First-principles data

* NbV3Mo4 (No. 123): DFT-r2SCAN energy above the convex hull 28 meV atom⁻¹, cohesive energy Ec 5.47 eV per atom, DOS at the Fermi level 0.60 per eV per atom, Sommerfeld constant without mass enhancement 11.36 mJ/(mol K²), calculated density 8.77 g/cm3
* Ti4NiPd (No. 123): DFT-r2SCAN energy above the convex hull 2 meV atom⁻¹, cohesive energy Ec 4.95 eV per atom, DOS at the Fermi level 0.62 per eV per atom, Sommerfeld constant without mass enhancement 8.82 mJ/(mol K²), calculated density 6.50 g/cm3
* BaMgAg4In2 (No. 166): DFT-r2SCAN energy above the convex hull 93 meV atom⁻¹, cohesive energy Ec 2.72 eV per atom, DOS at the Fermi level 0.46 per eV per atom, Sommerfeld constant without mass enhancement 8.56 mJ/(mol K²), calculated density 7.19 g/cm3
* RuB2 (Pmmn): DFT-r2SCAN energy above the convex hull 0.0 meV atom⁻¹, cohesive energy Ec 6.54 eV per atom, DOS at the Fermi level 0.18 per eV per atom, Sommerfeld constant without mass enhancement 1.29 mJ/(mol K²), calculated density 7.58 g/cm3 [experiment: Sommerfeld coefficient 1.65 mJ/(mol K²) (from 0.085 to 3 K, from the heat capacity, on a polycrystal), density 7.567 g/cm³ (X-ray)]
* Mg3RuRh2In3 (No. 189): DFT-r2SCAN energy above the convex hull 110 meV atom⁻¹, cohesive energy Ec 3.57 eV per atom, DOS at the Fermi level 0.38 per eV per atom, Sommerfeld constant without mass enhancement 8.01 mJ/(mol K²), calculated density 7.49 g/cm3
* NbMn2Pt (No. 123): DFT-r2SCAN energy above the convex hull 75 meV atom⁻¹, cohesive energy Ec 5.04 eV per atom, DOS at the Fermi level 0.36 per eV per atom, Sommerfeld constant without mass enhancement 3.36 mJ/(mol K²), calculated density 11.02 g/cm3, heat of formation with spin-orbit effects included -0.393 eV per atom
* PdPt9Ga2 (P4/mmm): DFT-r2SCAN energy above the convex hull 26 meV atom⁻¹, cohesive energy Ec 5.38 eV per atom, DOS at the Fermi level 0.90 per eV per atom, Sommerfeld constant without mass enhancement 25.6 mJ/(mol K²), calculated density 18.45 g/cm3, heat of formation with spin-orbit effects included -0.282 eV per atom
* ZrTaMn (Imma): DFT-r2SCAN energy above the convex hull 41 meV atom⁻¹, cohesive energy Ec 5.67 eV per atom, DOS at the Fermi level 0.55 per eV per atom, Sommerfeld constant without mass enhancement 3.90 mJ/(mol K²), calculated density 9.98 g/cm3, heat of formation with spin-orbit effects included -0.052 eV per atom
* Cu2PtO5 (C2/c): r2SCAN+U energy above the convex hull 111 meV atom⁻¹, DOS at the Fermi level 0.13 per eV per atom, Sommerfeld constant without mass enhancement 2.48 mJ/(mol K²), calculated density 7.97 g/cm3, heat of formation with spin-orbit effects included -0.580 eV per atom
* Sr3Au3Al2 (Cmcm): DFT-r2SCAN energy above the convex hull 32 meV atom⁻¹, cohesive energy Ec 3.54 eV per atom, DOS at the Fermi level 0.45 per eV per atom, Sommerfeld constant without mass enhancement 8.48 mJ/(mol K²), calculated density 7.31 g/cm3, heat of formation with spin-orbit effects included -0.704 eV per atom
* LiMgHf2Rh4 (R-3m): DFT-r2SCAN energy above the convex hull 0.0 meV atom⁻¹, cohesive energy Ec 5.54 eV per atom, DOS at the Fermi level 0.34 per eV per atom, Sommerfeld constant without mass enhancement 6.40 mJ/(mol K²), calculated density 10.8 g/cm3, heat of formation with spin-orbit effects included -0.824 eV per atom
* CaCo2GeC (No. 63): DFT-r2SCAN energy above the convex hull 96 meV atom⁻¹, cohesive energy Ec 4.81 eV per atom, DOS at the Fermi level 0.45 per eV per atom, Sommerfeld constant without mass enhancement 5.30 mJ/(mol K²), calculated density 5.95 g/cm3
* Bi7Cu4S12 (No. 12): DFT-r2SCAN energy above the convex hull 40 meV atom⁻¹, cohesive energy Ec 3.25 eV per atom, DOS at the Fermi level 0.13 per eV per atom, Sommerfeld constant without mass enhancement 7.4 mJ/(mol K²), calculated density 6.51 g/cm3, heat of formation with spin-orbit effects included -0.267 eV per atom
* La6Mg23P (No. 225): DFT-r2SCAN energy above the convex hull 0.0 meV atom⁻¹, cohesive energy Ec 2.46 eV per atom, DOS at the Fermi level 0.73 per eV per atom, Sommerfeld constant without mass enhancement 51.9 mJ/(mol K²), calculated density 3.02 g/cm3
* GdMg2Ni9 (No. 166): DFT-r2SCAN energy above the convex hull 0.0 meV atom⁻¹, cohesive energy Ec 4.33 eV per atom, DOS at the Fermi level 0.67 per eV per atom, Sommerfeld constant without mass enhancement 19.1 mJ/(mol K²), calculated density 7.78 g/cm3
* La4Ag3Au (No. 6): DFT-r2SCAN energy above the convex hull 0.0 meV atom⁻¹, cohesive energy Ec 3.90 eV per atom, DOS at the Fermi level 0.65 per eV per atom, Sommerfeld constant without mass enhancement 12.24 mJ/(mol K²), calculated density 7.87 g/cm3, heat of formation with spin-orbit effects included -0.437 eV per atom